1. α-Li2IrO3 (C2/m), (010) surface, 8.4 Å film: r2SCAN+rVV10 calculated energy band gap 0.22 eV; vs experiment: bulk Li2IrO3 (C2/m): band gap 0.34 eV (optical conductivity onset)